Calculated properties

At the phonons alone in r2SCAN, at 300 K level, KAlSn in P4/nmm shows an electronic mean free path ℓ at T = 300 K calculated with r²SCAN of 8.5 nm.

At the DFT (r2SCAN) level, rhombohedral Cd₃(BO₃)₂ in R3̄c shows a high-frequency dielectric constant ε∞ (r2SCAN) of 3.71.

At the PBEsol+DMFT at 600 K with a fixed double counting level, tetragonal TiFe₄As₂ in P4₂/mnm (double counting: fixed, kelvin: 600) shows a DMFT magnetic-ion character of the band-edge states (lesser of the two edge values, 0 if there is no gap or a broad band defines it) of 0.0 %.

According to DFT (r2SCAN), cubic Li₂BiSb in Fm3̄m has a volume of 22.3 Å^3/atom.

At the DFT (r2SCAN) level, galena (PbS) in Fm3̄m (+3% biaxial strain in the (111) plane) shows a unit-cell parameter a of 6.034 angstrom, a volumetric mass density of 7.252 g cm⁻³, an average distance from each atom to its closest neighbor of 3.017 angstrom, a distance from sulfur to the closest atom in its first coordination shell of 3.017 angstrom, a longest S bond length in the first coordination shell of 3.017 angstrom and an ε⊥ (normal to the (111) plane) of -3.151 %. Measurements on unstrained PbS (cubic, Fm-3m) find a = 5.94 Å. Measurements on unstrained PbS (rock salt, Fm-3m) find a density of 7.6 g/cm³ (300 K).

According to DFT (PBEsol), hexagonal NaNbO₂ in P6₃/mmc has a volumetric mass density of 5.561 g cm⁻³, an average distance from each atom to its closest neighbor of 2.197 angstrom, a unit-cell parameter a of 2.931 angstrom, a c-axis length of 11.87 angstrom and a mean distance between the oxygen site and the 6 closest atoms of 2.255 angstrom. In experiments on it, a = 2.955, c = 11.647 Å (diffraction).

At the DFT (PBEsol) level, tetragonal LaMn₂Ge₂ in I4/mmm (-3% biaxial strain in the (001) plane) shows a net magnetic moment μ of 0.84 Bohr magnetons per atom. As measured, unstrained LaMn2Ge2 (I4/mmm) has a saturation moment per atom of 0.62 μB (single crystal, 0 K, magnetization).

At the r2SCAN+rVV10 level, tetragonal NaCu₂S₂ in P4₂/m shows an enthalpy of formation of -0.55 eV per atom.

At the DFT (PBEsol) level, tetragonal ordered LaAl₀.₅Ga₀.₅O₃ in P4/mmm (1 + 1 superlattice) shows a conduction-band effective mass of 0.54 mₑ.

At the DFT (r2SCAN) level, rhombohedral Rb₂K₂BeAs₂ in R3̄m shows a calculated Kane energy at the minimum direct band gap of 0.00 eV.

At the r2SCAN+rVV10 level, orthorhombic NaGaOSe in Pmc2₁ shows a net magnetic moment μ of 0.00 Bohr magnetons per atom.

At the PET-OMAD-S (machine-learned potential) level, rock-salt BN shows a volume of 5.3 Å^3/atom. When BN (F-43m) is measured, the volume is 5.91 Å³/atom (diffraction).